First-principles data

## Sc$_{2}$B$_{2}$N (R$\bar{3}$m)
DFT (r2SCAN) results
formation energy: -1.4 eV/atom

## GaAlN$_{2}$ (P4/mmm)
revPBE+D3(BJ) results
volume: 9 Å³/atom

## wurtzite AlN (P63mc), +1.5% uniaxial strain along [11-20]
TPSS results
volume: 11 Å³/atom
experiment: unstrained AlN (P63mc): volume = 10.43 Å³/atom (diffraction)

## TaNbTe$_{2}$I$_{2}$ (Cm)
r²SCAN with spin-orbit coupling results
spin splitting at the valence edge in r2SCAN: 21 meV
Rashba coefficient of the valence edge in r2SCAN: 0.13 eV Å
share of the valence edge's spins on one axis in r2SCAN: 91 %
overall share of the valence edge's spins on one axis in r2SCAN: 91 %
spin splitting at the conduction edge in r2SCAN: 25 meV

## MnAl3O6 (P-1)
DFT (PBE) results
largest atomic moment: 3.19 μB
magnetisation: 0.00 T
lead of parallel spins over the best other order: -10 meV per magnetic atom

## CaZn3Mn4O12 (Im-3)
DFT (PBE) results
largest atomic moment: 2.31 μB
magnetisation: 0.00 T
lead of parallel spins over the best other order: -31 meV per magnetic atom

## CsSnCl3 (R3m)
r²SCAN+rVV10 results
volume: 34 Å³/atom
experiment: CsSnCl3 (Pm-3m): volume = 33.35 Å³/atom (diffraction)

## Sr$_{16}$GaHg$_{15}$ (Fm$\bar{3}$m)
DFT (r2SCAN) results
density of states within about 0.4 eV of the Fermi level: 0.643 states/eV per atom

## B2 cobalt aluminide, +1.6% equibiaxial strain in (001), other strain components zero
DFT (PBEsol) results
density of states within about 0.2 eV of the Fermi level: 0.455 states/eV per atom
mean Fermi velocity: 3.074 10⁵ m/s
Drude plasma energy (mean over directions): 3.951 eV
Drude plasma energy (in the basal plane): 3.982 eV
Drude plasma energy (along c): 3.888 eV
resistivity times mean free path, ρλ (mean over directions): 16.98 10⁻¹⁶ Ω m²

## Li$_{10}$Si$_{2}$As (P$\bar{6}$m2)
DFT (PBE) results
magnetic moment: 0.0 μB/atom

## osmium dioxide (P4$_{2}$/mnm)
DFT (r2SCAN) results
volume: 11 Å³/atom
experiment: volume = 10.75 Å³/atom (diffraction)

## thallium cadmium chloride (Pnma)
DFT (r2SCAN) results
bulk modulus: 25 GPa

## RbK3Br4 (Pm-3m)
PET-OMAD-S (machine-learned potential) results
shear modulus (Hill average): 7.59 GPa
Young's modulus (Hill average): 19.43 GPa
highest zone-centre vibration of the computed cell: 110.3 cm⁻¹
energy of mixing from KBr and RbBr in the Fm-3m structure: 5.751 meV/atom
Poisson's ratio (Hill average): 0.281
longitudinal speed of sound in a polycrystal: 2.896 km/s

## Ag3CrClO4 (P4/nmm)
DFT (PBE) results
density: 5.30 g/cm³
energy above competing phases: 2 meV/atom
cohesive energy: 3.79 eV/atom

## Tl$_{2}$ICl (P4/mmm)
r²SCAN+rVV10 results
magnetic moment: 0.0 μB/atom

## Mn$_{7}$O$_{8}$ (Fm$\bar{3}$m)
r²SCAN+U results
volume: 11 Å³/atom